Simulation summary

According to r²SCAN, LaPdSi (space group I41md) has an E_form of -0.99 eV atom⁻¹.

At the PBEsol level, Fe2Ni3S2 (space group R-3m) shows an E_form of 0.02 eV atom⁻¹.

According to r²SCAN, Hf3Co2Ru (space group P-3m1) has a largest site-resolved magnetic moment of 1.44 μB, a saturation magnetisation μ_0M_s of 0.25 T, an unsigned degree of spin polarisation at EF of 65 % and an energy of the lowest non-ferromagnetic order relative to the ferromagnetic state of 56 meV per magnetic atom.

According to r²SCAN, B1 silver chloride has a net magnetization of 0.00 Bohr magnetons per atom.

At the r²SCAN, of the electrons alone, at long wavelengths level, ZnSc2O4 (space group Fd-3m) shows an index of refraction of 2.040 and a birefringence magnitude of 0.000.

According to PBEsol with the coupling to phonons, MgRhBi (space group F-43m) has an electronic specific heat coefficient γ of 6.84 mJ/(mol K²).

At the r²SCAN level, CoGa10 (space group P4/mmm) shows a cell volume per atom of 16.8 Å³/atom.

At the r²SCAN level, TmPt3 (space group Pm-3m) shows a crystal density of 18.74 g/cm3 and a total density of states (TDOS) at EF of 0.72 per eV per atom.

According to r²SCAN, CeY2Pt3 (space group Cmcm) has a cell volume per atom of 22.7 Å³/atom.

According to PET-OMat-S (machine-learned potential), D03 Cu3Al has a lowest zone-center optical phonon frequency (negative if imaginary) of 155.0 cm-1.

At the r²SCAN+rVV10 level, XeICl (space group P21/c) shows a cell volume per atom of 44.1 Å³/atom.

At the PBE level, Sc6ZrAs3 (space group P63mc) shows a cell volume per atom of 21.1 Å³/atom.

At the PBE level, TaPt3 (space group Pmmn) shows an E_form of -0.72 eV atom⁻¹.

At the r²SCAN level, NdRu2P2 (space group I4/mmm) shows an E_form of -1.12 eV atom⁻¹.

At the r²SCAN level, MgMn3N (space group Pm-3m) shows a cell volume per atom of 13.0 Å³/atom.

According to r²SCAN+rVV10, lithium hydroxide (space group P4/nmm) has a crystal density of 1.56 g/cm3, a decomposition energy (negative if stable) of 7 meV/atom and an atomization energy per atom of 3.93 eV atom⁻¹. As measured, it has a density of 1.45 g/cm³ (298 K) and a cohesive energy of 266.48 kcal/mol (single crystal, atomization enthalpy at 298.15 K).

According to an optimally tuned hybrid with spin-orbit coupling, BaCd2P2 (space group P-3m1) has a calculated Eg of 1.47 eV. Measurements on BaCd2P2 (P-3m1) find a band gap of 1.46 eV (powder, photoluminescence).

At the evGW0 from r²SCAN level, okayamalite (Ca2SiB2O7) shows an evGW0 direct band gap of 9.60 eV.

According to PBEsol, AgAl3 (space group P-6m2) has a lattice parameter a of 2.893 Å, a unit-cell edge length c of 9.011 Å, a crystal density of 4.801 g/cm3 and an average nearest-neighbor distance of 2.795 Å.

At the r²SCAN+rVV10 level, Li2MnBeP2 (space group P4/nmm) shows an E_form of -0.67 eV atom⁻¹.

At the revTPSS level, hcp La (space group P63/mmc) (-2.25% biaxial strain in the (10-10) plane, other dimensions held) (remark: doubtful) shows an average electron speed at the Fermi level of 3.140 10⁵ m/s.

According to PBE, LiAg3Cl2Br2 (space group P4mm) has an electron effective mass m* of 0.26 m0.

At the r²SCAN level, Mg3Zr2N3 (space group I4/mmm) shows a crystal density of 4.40 g/cm3, a decomposition energy (negative if stable) of 128 meV/atom, an atomization energy per atom of 5.04 eV atom⁻¹ and a total density of states (TDOS) at EF of 0.19 per eV per atom.

According to r²SCAN, rhombohedral K2LiAlF6 has a high-frequency dielectric constant of 2.00.

At the PBEsol+DMFT at 600 K with a fixed double counting, paramagnetic level, MnGaGe (space group P4/nmm) (double counting: fixed, kelvin: 600) shows an Eg (DMFT, paramagnetic) of 0.0 eV, a largest long-lived local moment of the paramagnet along a single axis from dynamical mean-field theory of 2.6 μB and a max. local √⟨m_z²⟩ (DMFT) of 2.99 μB.

According to PBE+D3(BJ), a sheet of HfSeTe (space group P3m1) (1 layer) has a cleavage energy of 0.46 J m-2.

According to PBE, NdOs2Si2 (space group I4/mmm) (remark: 4f moments left out) has a net magnetization of 0.00 Bohr magnetons per atom.

At the r²SCAN level, Ti2CGa MAX phase (space group P63/mmc) shows a cell volume per atom of 13.6 Å³/atom.

According to r²SCAN, sodium hexafluoroantimonate (space group Fm-3m) (at 5 GPa) has a cell volume per atom of 15.8 Å³/atom. In the lab, NaSbF6 (Fm-3m) at ambient pressure shows a volume of 17.13 Å³/atom (diffraction).

At the PET-OMat-S (machine-learned potential) level, RuNiSi2 (space group P4/mmm) shows an elastic modulus C44 of 71.74 GPa, a Voigt-Reuss-Hill Poisson ratio ν_VRH of 0.357, a polycrystalline longitudinal sound velocity of 6.300 km s⁻¹, a speed of sound (shear waves, polycrystal) of 2.971 km s⁻¹ and a θD from the mean sound velocity of 434.6 K.

At the r²SCAN with the coupling to phonons level, ScTi2AlC (space group P4/mbm) shows a Sommerfeld constant γ from r2SCAN of 10.56 mJ/(mol K²).

According to SevenNet-0 (machine-learned potential), α-yttrium dicarbide has a cell volume per atom of 14.1 Å³/atom. When it is measured, the volume is 13.95 Å³/atom (diffraction).